{"compound": "Ca3GaN3", "space_group": "Imm2", "method": "r²SCAN", "mass density [g/cm³]": 3.36, "cohesive energy of the solid [eV atom⁻¹]": 4.29}
{"compound": "KNa2Ag3P2", "space_group": "R-3m", "method": "r²SCAN", "remark": "without LO-TO splitting", "ω_max(Γ) [cm⁻¹]": 327}
{"compound": "Na2HgGeO4", "space_group": "Pmm2", "method": "PBE0", "calculated smallest direct gap [eV]": 1.690}
{"compound": "K2OsI6", "space_group": "P2_1/c", "method": "GGA-PBE", "mass density [g/cm³]": 4.64, "decomposition energy (negative if stable) [meV/atom]": 95, "cohesive energy of the solid [eV atom⁻¹]": 2.59, "total density of states (TDOS) at E_F [per eV per atom]": 0.77}
{"compound": "RbK2FeF6", "space_group": "Fm-3m", "system": "start: r²SCAN", "method": "G₀W₀@r²SCAN", "QP gap E_g from r2SCAN-based G0W0 [eV]": 6.80, "minimum spin-conserving direct band gap (r2SCAN+G0W0) [eV]": 8.01, "CBM spin splitting (G0W0, r²SCAN starting point) [eV]": 0.94, "VBM spin splitting from G0W0 with an r2SCAN starting point [eV]": 2.13}
{"compound": "ilmenite-type TlSbO3", "method": "HSE06 with spin-orbit coupling", "HSE06 band-gap energy (SOC included) [eV]": 3.18, "VBM spin splitting (HSE06) [meV]": 0.000, "HSE06 valence-band-edge Rashba constant [eV Å]": 0.00, "conduction-band-edge spin splitting calculated with HSE06 [meV]": 0.000, "Rashba parameter at the conduction band minimum (HSE06) [eV Å]": 0.00, "valley splitting Δ_v of the valence band edge at the HSE06 level [meV]": 0.000}
{"compound": "Be2W2BN5", "space_group": "R3m", "method": "r²SCAN", "electron density-of-states effective mass [m_e]": 5.60, "electron effective mass in the lightest direction [m_e]": 0.85, "largest principal value of the conduction-band effective mass tensor [m_e]": 2.11, "energy separation to the next conduction band at the CBM [eV]": 0.47, "hole DOS mass [m_e]": 0.53, "lowest hole effective mass in any crystal direction [m_e]": 0.47}
{"compound": "cubic perovskite CsCdF3", "space_group": "Pm-3m", "method": "GW (G₀W₀@PBE)", "calculated smallest direct gap [eV]": 7.435}
{"compound": "Ruddlesden-Popper SrLa2Al2O7", "method": "r²SCAN", "mass density [g/cm³]": 6.10, "decomposition energy (negative if stable) [meV/atom]": 5, "cohesive energy of the solid [eV atom⁻¹]": 6.57}
{"compound": "cubic FeS2", "method": "r²SCAN", "formation energy [eV atom⁻¹]": -0.51, "expt.": "formation enthalpy -178.2 kJ/mol"}
{"compound": "Ru2Ti3", "space_group": "I4/mmm", "method": "r²SCAN", "density of states N(E) averaged over approximately E_F ± 0.2 eV [states/eV per atom]": 0.460, "arithmetic mean of the Voigt and Reuss shear moduli [GPa]": 103.2, "E_Hill [GPa]": 263.2, "C11 [GPa]": 398.3, "C12 [GPa]": 92.38, "C13 [GPa]": 112.0}
{"compound": "CaMg5Pd2", "space_group": "Amm2", "method": "GGA-PBEsol", "mean atomic volume [Å³/atom]": 21.1}
{"compound": "Al", "space_group": "Fm-3m", "system": "+1.6% biaxial strain in the (111) plane", "method": "EAM (force field)", "mean atomic volume [Å³/atom]": 16.9, "expt.": "unstrained Al (Fm-3m): volume 16.41 Å³/atom (diffraction)"}
{"compound": "NaLi2AlH6", "space_group": "Pc", "method": "r²SCAN", "formation energy [eV atom⁻¹]": -0.30}
{"compound": "Th2PON", "space_group": "I-4m2", "method": "HSE", "calculated E_g [eV]": 1.42}
{"compound": "LaLuAl2O6", "space_group": "R32", "system": "+1.2% biaxial strain in the (0001) plane", "method": "r²SCAN", "calculated smallest direct gap [eV]": 5.384}
{"compound": "Na2MnFeO4", "space_group": "P2/m", "method": "r²SCAN+U", "formation energy [eV atom⁻¹]": -1.90}
{"compound": "Sb3O2ClF4", "space_group": "P-1", "method": "r²SCAN+rVV10", "calculated E_g [eV]": 4.25}
{"compound": "Ac2CCl2", "space_group": "R-3m", "method": "r²SCAN+rVV10", "formation energy [eV atom⁻¹]": -1.57}
{"compound": "Na3P", "space_group": "Fm-3m", "method": "r²SCAN+rVV10", "incompressibility [GPa]": 31, "expt.": "Na3P (hexagonal Na3As-type, P63/mmc): bulk modulus 26.5 GPa (powder, 300 K, XRD pressure-volume data)"}
{"compound": "InAlN2", "space_group": "R3m", "method": "PET-OMAD-S (machine-learned potential)", "average κ_L at 300 K [W/mK]": 74.05, "basal-plane (⊥ c) lattice thermal conductivity at T = 300 K [W/mK]": 80.31, "κ_ph ∥ c at 300 K [W/mK]": 61.54, "direction-averaged lattice contribution to the thermal conductivity at 300 K with every element isotopically pure [W/mK]": 74.79}
{"compound": "Mg3ZnO4", "space_group": "P4/mmm", "system": "(001) biaxial strain, ε = -1.6%", "method": "GGA-PBEsol", "incompressibility [GPa]": 179}
{"compound": "YHgTlPb", "space_group": "Pmmm", "method": "GGA-PBEsol", "PBEsol thermal expansion mode cancellation ratio −α_neg/α_pos at 300 K [%]": 0.0}
{"compound": "La2MgNi2", "space_group": "P4/mbm", "method": "phonons alone in r²SCAN, at 300 K", "electron mean free path λ at 300 K (r2SCAN) [nm]": 2.8}
{"compound": "LiCu2Ge", "space_group": "Fm-3m", "method": "PET-OMAD-S (machine-learned potential)", "mean atomic volume [Å³/atom]": 12.2, "expt.": "volume 12.78 Å³/atom (diffraction)"}
{"compound": "2H-SnS2", "space_group": "P-3m1", "system": "two-dimensional crystal, 1L nanosheet", "method": "PBE+D3(BJ)", "energy of cleavage [J m⁻²]": 0.32}
{"compound": "TaNbSn", "space_group": "Cmcm", "method": "r²SCAN", "mean atomic volume [Å³/atom]": 19.1}
{"compound": "CsCl-type TiBe", "method": "r²SCAN", "remark": "metallic, and in good metals electrons carry most of the heat", "Debye-averaged speed of sound [km s⁻¹]": 5.10, "highest acoustic velocity v_max over all propagation directions [km s⁻¹]": 8.84, "lowest elastic wave velocity along any direction [km s⁻¹]": 3.50, "acoustic impedance Z (polycrystal) [MRayl]": 30.1, "minimum lattice thermal conductivity at 300 K (Cahill model) [W/mK]": 1.36}
{"compound": "B2 CoAl", "space_group": "Pm-3m", "method": "DFT-LDA", "density of states N(E) averaged over approximately E_F ± 0.4 eV [states/eV per atom]": 0.413, "intraband plasma frequency ω_p (isotropic average) [eV]": 4.185, "orientation-averaged ρλ product [10⁻¹⁶ Ω m²]": 16.26}
{"compound": "CdZnGeSe4", "space_group": "I-4", "method": "r²SCAN+rVV10", "formation energy [eV atom⁻¹]": -0.56}
{"compound": "TiMo2", "space_group": "I4/mmm", "method": "GGA-PBEsol", "density of states N(E) averaged over approximately E_F ± 0.2 eV [states/eV per atom]": 0.763, "Fermi-surface average of v_F [10⁵ m/s]": 4.996, "arithmetic mean of the Voigt and Reuss shear moduli [GPa]": 93.72, "E_Hill [GPa]": 244.8, "C11 [GPa]": 411.3, "C12 [GPa]": 105.8}
{"compound": "LiBaMn2As3", "space_group": "Pmm2", "method": "r²SCAN", "formation energy [eV atom⁻¹]": -0.69}